Calculated properties

crystal & space group & theory & remark & heat of formation [eV/atom] & experiment \\
\hline
HfZrTi2Ta4Ge4 & Amm2 & r2SCAN & - & -0.6 & - \\
tetragonal ThTeS & P4/nmm & r2SCAN & - & -1.9 & - \\
trigonal intermetallic CoMn & P$\bar{3}$m1 & HSE06 & doubtful & -0.2 & - \\
LaSbS2Br2 & P21/c & optB88-vdW & - & -1.4 & - \\
trigonal intermetallic Nb$_{2}$W$_{7}$ & P$\bar{3}$m1 & r2SCAN & - & -0.1 & - \\
Be4O3(SeO4) & P1 & r2SCAN & - & -2.1 & - \\
tetragonal intermetallic VMo$_{2}$Cr & P4/nmm & r2SCAN & - & 0.0 & - \\
hexagonal intermetallic HfMn$_{6}$Ga$_{2}$Sn$_{4}$ & P6/mmm & r2SCAN & - & -0.2 & - \\
orthorhombic thulium telluride Tm$_{2}$Te$_{5}$ & Cmcm & r2SCAN+rVV10 & - & -1.1 & - \\
tetragonal ordered Ba$_{0.25}$Sr$_{0.5}$Ca$_{0.25}$MgCoGa$_{2}$ & I4/mmm & r2SCAN & - & -0.2 & - \\
triclinic C$_{26}$H$_{26}$Br$_{2}$CuN$_{6}$O$_{2}$S$_{2}$ & P$\bar{1}$ & r2SCAN+rVV10 & - & -0.1 & - \\
cubic intermetallic LaAu$_{4}$Ag & F$\bar{4}$3m & PBEsol & - & -0.5 & - \\
CrB-type calcium monosilicide & Cmcm & r2SCAN & - & -0.6 & formation enthalpy -99.21 kJ/mol (powder, 298 K, Knudsen effusion mass spectrometry and microbalance) \\
Sc2IrIn & P4/mmm & r2SCAN & - & -0.8 & - \\
tetragonal intermetallic Gd$_{3}$Ga$_{2}$ & I4/mcm & r2SCAN & - & -0.6 & - \\
cubic baria & F$\bar{4}$3m & LDA & - & -2.8 & BaO (Fm-3m): formation enthalpy -2.868 eV/atom \\
monoclinic intermetallic Zr$_{3}$PdGa$_{3}$ & C2/m & r2SCAN & - & -0.7 & - \\
CuFe2GaTe4 & I-42m & r2SCAN+rVV10 & - & -0.1 & - \\
trigonal rubidium thallium osmium oxide Rb$_{3}$TlOs$_{2}$O$_{8}$ & P$\bar{3}$m1 & r2SCAN & - & -1.3 & - \\
monoclinic intermetallic La$_{6}$CoRh$_{2}$ & P2$_{1}$/c & r2SCAN & - & -0.4 & - \\
hexagonal intermetallic BaSr$_{2}$Ga$_{2}$Al$_{3}$ & P6$_{3}$/mmc & r2SCAN & - & -0.4 & - \\
Pd4Au3In4 & Immm & r2SCAN & - & -0.4 & - \\
rhombohedral nickel platinum oxide NiPtO$_{3}$ & R$\bar{3}$ & r2SCAN+U & - & -0.9 & - \\
Cs2Pu2ZrS6 & C2/m & r2SCAN+rVV10 & - & -1.9 & - \\
Y12Ni6Ag & Im-3 & r2SCAN & - & -0.3 & - \\
rhombohedral barium calcium platinum boride BaCa$_{2}$Pt$_{7}$B$_{2}$ & R$\bar{3}$m & r2SCAN & - & -0.8 & - \\
rocksalt barium monoselenide & Fm$\bar{3}$m & r2SCAN+D4 & - & -2.4 & formation enthalpy -89 kcal/mol (298.15 K) \\
trigonal tin molybdenum selenide SnMoSe$_{5}$ & P3m1 & r2SCAN+rVV10 & - & -0.2 & - \\
tetragonal Al$_{2}$CTe & I$\bar{4}$2d & r2SCAN+D3(BJ) & - & -0.3 & - \\
orthorhombic rubidium scandium bromide RbSc$_{2}$Br$_{7}$ & Cmmm & MS0 & - & -1.9 & - \\
tetragonal yttrium zirconium gallium nitride Y$_{2}$ZrGaN & P4/mmm & r2SCAN & - & -1.0 & - \\
tetragonal KAg$_{2}$PS$_{4}$ & I$\bar{4}$2m & LDA & doubtful: it includes the strain energy of another functional's geometry & -0.6 & - \\